Calculated properties

* GdNa<sub>3</sub>I<sub>2</sub>Br<sub>4</sub> (C2, monoclinic): an estimate of Ce³⁺'s light (r²SCAN+U ΔSCF and a learned potential's force constants) predicted Stokes shift ΔS of the Ce³⁺ activator 0.08 eV, predicted full width at half maximum of each of the two Ce³⁺ emission sub-bands at room temperature 112 meV